Calculated properties

compound, symmetry, case, functional, remark, result, experiment
lithium metavanadate, "C2/c, monoclinic", -, DD-RSH-CAM, -, calculated bandgap 6.7 eV, "band gap 3.1 eV (powder, 295 K, diffuse reflectance)"
Al2 Au1 I1 S3, "Cm, monoclinic", -, PET-OMat-S (machine-learned potential), -, formation enthalpy -0.7 eV/atom, -
Ru4Pd5, I4/mmm, -, DFT-HSE06, -, calculated bandgap 0.0 eV, -
Mg2 S1 Te1, "P3m1, trigonal", -, r2SCAN+rVV10, -, pressure coefficient of the band gap dE_g/dP 36.2 meV/GPa; calculated band gap volume deformation potential -1.68 eV; calculated rate of change of the minimum vertical gap with the natural logarithm of volume -1.68 eV; inverse volume compressibility 46.3 GPa, -
Cl5 Co1 Tl3, "I4/mcm, tetragonal", -, r2SCAN+U+rVV10, -, average volume per atom 27 A^3/atom, volume 28.62 Å³/atom (diffraction)
Ge1 Ir1 V1, "F4̄3m, cubic", -, DFT-PBEsol, doubtful: the gap is so narrow that the bands may be inverted, electron effective mass m* 0.36 m_0, -
Se in place of Ge or Si at the interface of Ti5Si3(0001) on Si0.5Ge0.5(111), -, 1.88×10¹⁴ per cm², DFT-HSE06, another sort of site lies lower; the contact is strongly strained; a lone dopant may differ; an idealized interface; the same calculation in r2SCAN failed its lab check, segregation energy E_seg from the Si₀.₅Ge₀.₅ interior -2.52 eV; segregation energy E_seg from the Ti₅Si₃ interior -0.71 eV; E(dopant in Ti₅Si₃) − E(dopant in Si₀.₅Ge₀.₅) -1.81 eV, -
melt-quenched amorphous La₂Hf₂O₇, -, -, r2SCAN+rVV10, a learned potential made the glass, ⟨Z*⟩ of Hf 4.79 e; ⟨Z*⟩ of La 4.18 e; ⟨Z*⟩ of O -2.57 e, -
Ag1 In2 Y1, "P4/mmm, tetragonal", -, DFT-r2SCAN, -, DOS at the Fermi level 0.58 per eV per atom, -
tribarium silicate(112) surface, "I4/mcm, tetragonal", -, DFT-r2SCAN, -, surface ionization energy 2.5 eV, -
Cu1 In2 Sn1 Sr1, "I4mm, tetragonal", constrained to the SrAgIn₂Sn lattice, DFT-PBEsol, -, "density of states N(E) averaged over approximately E_F ± 0.2 eV 0.233 states/eV per atom; ħω_p (directional average) 4.104 eV; Drude ħω_p (ab-plane component) 4.734 eV; ħω_p,c 2.389 eV; orientationally averaged ρλ figure of merit 27.01 10⁻¹⁶ Ω m²; basal-plane ρλ 20.57 10⁻¹⁶ Ω m²", -
Ca5 N6 Si2, "C2/m, monoclinic", Siᵢ center, r2SCAN with HSE06 band edges, -, emission linewidth at room temperature for hole capture by the 0 charge state 0.53 eV, -
CuGaCr4Se8, F-43m, -, DFT-r2SCAN, -, Cu root mean square displacement (1D RMSD) at 0 K 0.049 Å; Ga root mean square displacement (1D RMSD) at 0 K 0.042 Å; Cr root mean square displacement (1D RMSD) at 0 K 0.042 Å; Se root mean square displacement (1D RMSD) at 0 K 0.040 Å, -
Fe1 Ni1 P1, "I4̄m2, tetragonal", -, DFT-r2SCAN, "metallic, and in good metals electrons carry most of the heat", ratio of bulk to shear moduli (K/G) 1.81; speed of longitudinal sound waves 6.11 km s⁻¹; speed of sound (transverse waves) 3.45 km s⁻¹; average sound speed v_avg 3.83 km s⁻¹; Debye characteristic temperature 497 K; minimum lattice contribution to the thermal conductivity 1.4 W/m-K, -
Bi2 Cl1 S4 Sc1(010) surface, "C2/m, monoclinic", 9.8 Å thick film, HISS, -, calculated lowest direct band-gap energy E_dir 2.155 eV, -
"melt-quenched amorphous Zr–Hf–La–Si–O (19.1 at.% Zr, 7.8 at.% Hf, 4.4 at.% La, 2.7 at.% Si and 65.9 at.% O)", -, -, r2SCAN+rVV10, a learned potential made the glass; this method failed its lab check; its conductivities tend to be low, thermal conductivity at room temperature from Allen-Feldman theory 0.853 W/m-K; heat diffusivity at room temperature 0.355 mm²/s, -
Al1 Ge1 Te3, "P3̄1m, trigonal", -, r2SCAN+rVV10+SOC, -, formation enthalpy -0.3 eV/atom, -
Ag4 Ca1 La1 Mg2, "R3̄m, rhombohedral", -, DFT-r2SCAN, -, rigidity modulus 7.4 GPa; elastic modulus 21.2 GPa; Poisson's ratio 0.44; ρ 6.02 g/cm3; inverse volume compressibility 54.4 GPa; universal anisotropy 3.1, -
rubidium tetrachloromanganate(II), "I4/mmm, tetragonal", -, r2SCAN+U+rVV10 shifted to the HSE06 gap, -, zero-frequency electronic refractive index 1.66; electronic contribution to the dielectric constant 2.76; n(589 nm) 1.68; birefringence in the long-wavelength limit 0.006; birefringence at 589 nm 0.008; constringence 43, "electronic permittivity 3.2 (K2NiF4 type, along c, 300 K, far-infrared reflectivity)"
Ga4 S7 Sn1, "Pc, monoclinic", "Hᵢ center, defect formation energy minimized over growth conditions", r2SCAN with HSE06 band edges, -, "E_f(q = +1, E_F = E_VBM) -0.31 eV; E_f(q = -1, E_F = E_VBM) 3.66 eV", -
B6 C1, "R3̄m, rhombohedral", -, HISS, without LO-TO splitting, highest optical phonon frequency at Γ 1274 cm⁻¹, -
LaYCrN4, P21/m, holes, HSE06 with spin–orbit coupling, -, (S²σ/τ)_max at room temperature 9.9 ×10¹⁰ W/(m K² s); (S²σ/τ)_max at T = 600 K 19 ×10¹⁰ W/(m K² s); (S²σ/τ)_max at T = 900 K 24 ×10¹⁰ W/(m K² s), -
As1 P1 V1, "C2/m, monoclinic", -, DFT-r2SCAN, -, plasma energy ħω_p 1.30 eV; Fermi-surface rms average of v_F 2.77 ×10⁵ m/s; product of electrical resistivity ρ and carrier mean free path λ 89.6 ×10⁻¹⁶ Ω m²; smallest intraband plasma frequency 1.06 eV; largest principal value of ω_p 1.66 eV; resistivity–mean free path product along the best axis 64.4 ×10⁻¹⁶ Ω m², -
Na2Sr3US6, C2/m, -, r2SCAN+rVV10, -, shortest U–S bond length 2.73 Å; shortest Na–S bond length 2.92 Å; shortest Sr–S bond length 2.92 Å, -